DFT results

Q: What does r2SCAN meta-GGA give for Ru3Ta (#166)?
A: The volume is 14.5 Å³ per atom.

Task: estimate the r²SCAN+rVV10 result for CSe (P213).
Answer: volume 28.7 Å³ per atom

Task: estimate the r2SCAN meta-GGA result for 10H-SiC (#156) (-0.5% uniaxial deformation along [0001]).
Answer: volume 10.3 Å³ per atom
As measured, unstrained SiC (P3m1) has a volume of 10.34 Å³/atom (diffraction).

Q: What does r2SCAN meta-GGA give for Sc6NpO12 (R-3)?
A: The volume is 11.8 Å³ per atom.

Task: estimate the r2SCAN meta-GGA result for scheelite-type WPbO4 (#88).
Answer: volume 15.1 Å³ per atom
As measured, it has a volume of 14.81 Å³/atom (290 K, diffraction).

Task: estimate the r2SCAN meta-GGA result for InAg2Hf (#225).
Answer: volume 19.0 Å³ per atom

Q: What does HSE06 hybrid DFT give for NiCaSi2 (#194)?
A: The volume is 17.3 Å³ per atom.

Task: estimate the MACE-MPA-0 (machine-learned potential) result for K6OSeS (#164) (SL with (m, n) = (2, 2)).
Answer: volume 28.5 Å³ per atom

Q: What does r²SCAN+SOC give for Cu2Ba3Si4 (#12)?
A: The volume is 25.3 Å³ per atom.

Task: estimate the r2SCAN meta-GGA result for Zn2Ni5 (#66).
Answer: volume 11.6 Å³ per atom

Q: What does DFT (PBEsol) give for PbAg6Mg5 (#71)?
A: The volume is 18.5 Å³ per atom.

Task: estimate the MACE-MPA-0 (machine-learned potential) result for ZnMgSSe (#160) (at 1.5 gigapascals).
Answer: volume 23.0 Å³ per atom

Task: estimate the r2SCAN meta-GGA result for Li2Si2O5 (#37).
Answer: volume 11.3 Å³ per atom
In experiments on Li2Si2O5 (Ccc2), the volume is 11.23 Å³/atom (293 K, diffraction).

Q: What does r2SCAN meta-GGA give for InMgSrK (#216)?
A: The volume is 36.3 Å³ per atom.

Q: What does r2SCAN meta-GGA give for CrPt4Ni3 (I4/mmm) (-1.2% uniaxial strain along [001]) (remark: doubtful)?
A: The volume is 13.3 Å³ per atom.

Q: What does r2SCAN meta-GGA give for RhY3Si3 (#12)?
A: The volume is 20.2 Å³ per atom.

Task: estimate the r2SCAN meta-GGA result for SrAlSiN3 (Cc).
Answer: volume 12.2 Å³ per atom

Q: What does DFT (PBEsol) give for RuPtGa2 (P4/mmm)?
A: The volume is 13.9 Å³ per atom.

Task: estimate the BEEF-vdW result for Ti4C3O (#166).
Answer: volume 10.2 Å³ per atom

Task: estimate the r2SCAN meta-GGA result for Y2Fe2Al (Immm).
Answer: volume 20.0 Å³ per atom

Q: What does DFT (PBEsol) give for h-MgO (+0.75% biaxial strain parallel to (11-20))?
A: The volume is 11.2 Å³ per atom.
Experimentally, unstrained MgO (Fm-3m) has a volume of 9.35 Å³/atom (300 K, diffraction).

Q: What does r2SCAN meta-GGA give for Ir5Sc2Ge (#55)?
A: The volume is 15.0 Å³ per atom.

Q: What does r2SCAN meta-GGA give for NiCo (#166)?
A: The volume is 10.6 Å³ per atom.

Task: estimate the N12 result for Sc2Ni8ZnAu (P-4m2).
Answer: volume 12.6 Å³ per atom

Task: estimate the PET-OMAD-S (machine-learned potential) result for Al4P2AsSb (#38) (+0.75% biaxial strain parallel to (001)).
Answer: volume 23.2 Å³ per atom

Q: What does r²SCAN+rVV10 give for CuRb2Cl5 (#107)?
A: The volume is 28.1 Å³ per atom.

Q: What does HSE06 hybrid DFT give for Y2Ga2Se (C2/m)?
A: The volume is 22.3 Å³ per atom.

Task: estimate the r2SCAN meta-GGA result for RbCuSb2Se4·H2O (#62).
Answer: volume 22.2 Å³ per atom

Task: estimate the DFT (PBEsol) result for AlGa2InP4 (#156).
Answer: volume 21.5 Å³ per atom

Q: What does r2SCAN meta-GGA give for KClF2 (R-3m)?
A: The volume is 22.9 Å³ per atom.

Task: estimate the optB88-vdW result for InSe (#12) (-0.75% biaxial strain parallel to (100)) (remark: doubtful: it relaxed to a cell whose proportions differ from the given one's by over 8%).
Answer: volume 27.1 Å³ per atom

Task: estimate the r2SCAN meta-GGA result for Ca4GeTe2S3 (#5) (-0.8% uniaxial deformation along [100]).
Answer: volume 26.7 Å³ per atom